Calculated properties

DFT-r2SCAN predicts that CaMgIn in P4/nmm has a lattice constant a of 4.487 angstrom, a unit cell dimension c of 8.300 angstrom, a ρ of 3.561 g/cm³, a ⟨dNN⟩ of 3.113 angstrom, a shortest bond length from Ca to its first coordination sphere of 3.286 angstrom and a largest Ca–ligand distance in the first coordination shell of 4.057 angstrom.

DFT-r2SCAN predicts that I replacing Te (ITe) in orthorhombic AuSbTe2 in #65 (sublattice concentration 1/16) has a lattice constant a of 6.024 angstrom, a unit cell dimension b of 8.487 angstrom, a unit cell dimension c of 4.288 angstrom, a mean dopant-site bond length (CN = 6) of 3.097 angstrom and a relative change in mean atomic volume of 1.261 %.

revPBE gives cubic cadmium(II) fluoride a lattice constant a of 5.549 angstrom. In the lab, CdF2 (Fm-3m) shows a = 5.388 Å (cubic).

optB88-vdW gives Ba(IO3)2·H2O in C2/c a lattice constant a of 13.206 angstrom, a unit cell dimension b of 7.955 angstrom, a unit cell dimension c of 9.063 angstrom and a β angle of 131.50 °. In the lab, it shows b = 7.981 Å (single crystal, 295 K, single-crystal X-ray diffraction, on the paper's own axes).

DFT-r2SCAN predicts that trigonal magnesium bromide (MgBr2) in #164 has a lattice constant a of 3.852 angstrom and a unit cell dimension c of 6.532 angstrom. When it is measured, a = 3.822, c = 6.269 Å (hexagonal).

DFT-r2SCAN gives monoclinic Cd3Zn3S2Te4 in #8 a lattice constant a of 22.51 angstrom, a unit cell dimension b of 4.294 angstrom, a unit cell dimension c of 7.071 angstrom, a ρ of 5.383 g/cm³, a ⟨dNN⟩ of 2.539 angstrom and a β (conventional cell) of 90.09 °.

DFT-r2SCAN predicts that tetragonal CaFePC in #129 has a lattice constant a of 3.649 angstrom, a unit cell dimension c of 8.768 angstrom, a ρ of 3.951 g/cm³, a ⟨dNN⟩ of 2.054 angstrom and an average distance from C to the nearest atom of 1.675 angstrom.

r2SCAN+D3(BJ) predicts that monoclinic C10H4Br2N4S4 in #14 (at 4 gigapascals) has a lattice constant a of 10.75 angstrom, a unit cell dimension b of 6.112 angstrom, a unit cell dimension c of 9.839 angstrom, a ρ of 2.578 g/cm³, a ⟨dNN⟩ of 1.343 angstrom and a shortest bond length from S to its first coordination sphere of 1.547 angstrom. Measurements on C10H4Br2N4S4 (P21/c) find a = 11.234, b = 6.05, c = 11.38 Å (single crystal, 296 K, single-crystal X-ray diffraction, on the paper's own axes).

r2SCAN+D3(BJ) gives cubic arsenic dioxide (AsO2) in #229 (remark: doubtful) a lattice constant a of 7.381 angstrom.

DFT-r2SCAN gives monoclinic scandium aluminate (ScAlO3) in #11 a lattice constant a of 5.157 angstrom, a unit cell dimension b of 3.236 angstrom, a unit cell dimension c of 7.434 angstrom, a ρ of 3.364 g/cm³, a ⟨dNN⟩ of 1.847 angstrom and a β (conventional cell) of 107.4 °. In experiments on ScAlO3 (perovskite, Pnma), the density is 4.28 g/cm³.

DFT-HSE06 gives monoclinic K2CoF2Br2 in #12 ((001)-plane biaxial strain: +1%) a lattice constant a of 12.88 angstrom, a unit cell dimension b of 4.066 angstrom, a unit cell dimension c of 7.434 angstrom, a ρ of 3.366 g/cm³, a ⟨dNN⟩ of 2.352 angstrom and a shortest bond length from F to its first coordination sphere of 1.925 angstrom.

r2SCAN+rVV10 gives trigonal SrB2F8 in #164 a lattice constant a of 5.799 angstrom, a unit cell dimension c of 4.656 angstrom, a ρ of 3.198 g/cm³ and a ⟨dNN⟩ of 1.493 angstrom.

DFT-PBEsol gives hexagonal TmCuGe in #186 (under uniaxial strain of -1.2% in the [11-20] direction) a lattice constant a of 4.177 angstrom, a unit cell dimension c of 7.302 angstrom, a ρ of 9.248 g/cm³, a ⟨dNN⟩ of 2.587 angstrom, a shortest bond length from Cu to its first coordination sphere of 2.406 angstrom and a largest Cu–ligand distance in the first coordination shell of 2.418 angstrom.

DFT-PBE gives hexagonal RbSc(SeO3)2 in #186 a lattice constant a of 5.677 angstrom and a unit cell dimension c of 12.787 angstrom. Experimentally, it has a = 5.593, c = 12.233 Å (298 K, diffraction).

DFT (LDA) gives spodumene (LiAlSi2O6) a lattice constant a of 9.436 angstrom, a unit cell dimension b of 8.299 angstrom, a unit cell dimension c of 5.180 angstrom and a β angle of 110.54 °. Experimentally, it has a = 9.465, b = 8.393, c = 5.219 Å (single crystal, single-crystal XRD at ambient pressure, on the paper's own axes).

DFT-r2SCAN gives rhombohedral Hf2Ti3Al2C3 in #166 a lattice constant a of 3.159 angstrom and a unit cell dimension c of 49.43 angstrom.

DFT-r2SCAN predicts that rhombohedral Ga3AlBSb5 in #160 ((0001)-plane biaxial strain: +3%) has a lattice constant a of 4.351 angstrom, a unit cell dimension c of 51.45 angstrom, a ρ of 5.053 g/cm³, a ⟨dNN⟩ of 2.578 angstrom, a shortest bond length from Ga to its first coordination sphere of 2.650 angstrom and a largest Ga–ligand distance in the first coordination shell of 2.665 angstrom.

DFT-r2SCAN gives cubic LaScAl2 in #225 a lattice constant a of 7.195 angstrom.

DFT-r2SCAN predicts that hexagonal Ba5Al6 in #187 has a lattice constant a of 6.052 angstrom, a unit cell dimension c of 11.32 angstrom, a ρ of 3.923 g/cm³ and a ⟨dNN⟩ of 3.183 angstrom.

DFT-HSE06 gives GaAl2NP2 in P3m1 (-0.5% biaxial strain in the (0001) plane) a lattice constant a of 3.582 angstrom, a ρ of 3.301 g/cm³, a ⟨dNN⟩ of 2.146 angstrom, a shortest bond length from Ga to its first coordination sphere of 1.968 angstrom and a largest Ga–ligand distance in the first coordination shell of 1.968 angstrom.

DFT-r2SCAN predicts that trigonal V2Fe in #164 has a lattice constant a of 4.073 angstrom, a unit cell dimension c of 4.976 angstrom, a ρ of 7.327 g/cm³, a ⟨dNN⟩ of 2.467 angstrom, a shortest bond length from Fe to its first coordination sphere of 2.458 angstrom and a largest Fe–ligand distance in the first coordination shell of 2.518 angstrom.

DFT-r2SCAN predicts that Se substituting for As (site 1 of 4) in Ga3AlAs4 in Cm (25% Se) has a lattice constant a of 14.80 angstrom, a unit cell dimension b of 4.214 angstrom, a unit cell dimension c of 6.824 angstrom, a mean dopant-site bond length (CN = 4) of 2.534 angstrom and a relative change in mean atomic volume of 3.017 %.

SCAN predicts that H-phase Ti2CS has a lattice constant a of 3.195 angstrom and a unit cell dimension c of 11.212 angstrom. In experiments on Ti2CS (P63/mmc), a = 3.2, c = 11.2 Å (hexagonal).

DFT-HSE06 predicts that triclinic Rb2TeSeS4 in #1 (under uniaxial strain of +2.4% in the [001] direction) has a lattice constant a of 6.269 angstrom, a unit cell dimension b of 6.249 angstrom, a unit cell dimension c of 7.533 angstrom, a ρ of 3.201 g/cm³, a ⟨dNN⟩ of 2.463 angstrom and a shortest bond length from Te to its first coordination sphere of 2.607 angstrom.

B3LYP predicts that monoclinic Tl2Hg3Te4 in #15 (remark: it relaxed far from the starting structure) has a lattice constant a of 13.992 angstrom, a unit cell dimension b of 7.419 angstrom, a unit cell dimension c of 16.518 angstrom and a β angle of 109.23 °.

DFT-PBE gives pyrite-type nickel diselenide a lattice constant a of 5.940 angstrom. In experiments on it, a = 5.96 Å (pyrite).

DFT-PBEsol gives tetragonal MnFe2Al3 in #123 a lattice constant a of 2.850 angstrom, a unit cell dimension c of 8.749 angstrom, a ρ of 5.786 g/cm³, a ⟨dNN⟩ of 2.462 angstrom and a mean Al–neighbor distance (8 nearest neighbors) of 2.488 angstrom.

DFT-r2SCAN predicts that cubic ordered W0.25Mo0.75 in #223 has a lattice constant a of 5.035 angstrom.

DFT-HSE06 gives monoclinic Ag2Al2S3Te in #5 (under uniaxial strain of -0.8% in the [001] direction) a lattice constant a of 12.09 angstrom, a unit cell dimension b of 5.832 angstrom, a unit cell dimension c of 5.980 angstrom, a ρ of 4.370 g/cm³, a ⟨dNN⟩ of 2.381 angstrom and a shortest bond length from Al to its first coordination sphere of 2.265 angstrom.

r2SCAN+D3(BJ) gives triclinic C4H4GaI3N2 in #2 (at 4 gigapascals) a lattice constant a of 6.691 angstrom, a unit cell dimension b of 8.761 angstrom, a unit cell dimension c of 8.763 angstrom, a ρ of 3.984 g/cm³, a ⟨dNN⟩ of 1.484 angstrom and a shortest bond length from N to its first coordination sphere of 1.328 angstrom. Experiment gives C4H4GaI3N2 (P-1) a = 7.149, b = 9.399, c = 9.517 Å (single crystal, 123 K, single-crystal X-ray diffraction, on the paper's own axes).

DFT-r2SCAN gives orthorhombic LaPdSi2 in #63 ((001)-plane biaxial strain: +0.75%) a lattice constant a of 4.383 angstrom, a unit cell dimension b of 17.22 angstrom, a unit cell dimension c of 4.212 angstrom, a ρ of 6.301 g/cm³, a ⟨dNN⟩ of 2.644 angstrom and a shortest bond length from Si to its first coordination sphere of 2.438 angstrom.

r2SCAN+D3(BJ) predicts that Sn3SSe5 in P3m1 (at 2 GPa) has a lattice constant a of 3.768 angstrom, a unit cell dimension c of 17.75 angstrom, a ρ of 5.958 g/cm³, a ⟨dNN⟩ of 2.668 angstrom and an average distance from the Sn site to its 6 nearest neighbors of 2.673 angstrom.